Crystal & Space group & System & Functional & Result & measured \\
\hline
CuCrSe2 & R3m & - & r²SCAN & maximum local magnetic moment 2.95 μ_B; magnetisation μ0M 0.00 T; energy gain of the FM state over the most stable alternative spin configuration -3 meV per magnetic atom & - \\
Tl2SnO3 & Cmcm, #63 & - & HSE & calculated minimum vertical gap between the valence and conduction bands 1.89 eV; calculated fundamental gap including spin–orbit effects 1.72 eV & - \\
BaAgSeF & P4/nmm & - & HSE & calculated Eg 2.24 eV & - \\
GdRh6Zn3 & P6/mmm & - & r²SCAN & density ρ 10.06 g/cc; energy relative to the most stable decomposition products 225 meV/atom; cohesive energy per atom 4.37 eV per atom; N(EF) 0.69 per eV per atom & - \\
TiTa3Se2 & P4mm, #99 & - & r²SCAN & density ρ 10.77 g/cc; energy relative to the most stable decomposition products 2 meV/atom; cohesive energy per atom 6.31 eV per atom; N(EF) 0.37 per eV per atom & - \\
LiAuS & Cmcm, #63 & - & r²SCAN+rVV10 & atomic volume 19.5 Å^3/atom & LiAuS (Fddd): volume 18.69 Å³/atom (153 K, diffraction) \\
Ca2Yb2Sb2Te & P212121 & - & r²SCAN+rVV10 & density ρ 6.47 g/cc; energy relative to the most stable decomposition products 23 meV/atom; cohesive energy per atom 3.83 eV per atom & - \\
CuAu-I-type GaAs0.5Sb0.5 & - & - & GGA-PBEsol & cell length a 4.167 Å; c lattice constant 5.896 Å; density ρ 5.452 g/cc; mean nearest-neighbour distance 2.524 Å & - \\
RbSnBr3 (rubidium tin bromide) & Pnma, #62 & - & r²SCAN+rVV10 & net magnetization 0.00 Bohr magnetons per atom & - \\
zinc-blende CdS & F-43m & at 4 GPa & HSE & calculated Eg 2.00 eV & CdS (sphalerite, F-43m) at ambient pressure: band gap 2.4 eV \\
Zn2PtO4 & Imma, #74 & - & r²SCAN & density ρ 8.28 g/cc; energy relative to the most stable decomposition products 13 meV/atom; cohesive energy per atom 4.08 eV per atom & - \\
Na2Sc2Sb2O & I4/mmm, #139 & - & HSE06 with spin-orbit coupling & E_inv (HSE06, negative for inverted bands) -0.14 eV; HSE06+SOC band gap 0.00 eV; topological energy gap from the HSE06 hybrid functional 0.00 eV & - \\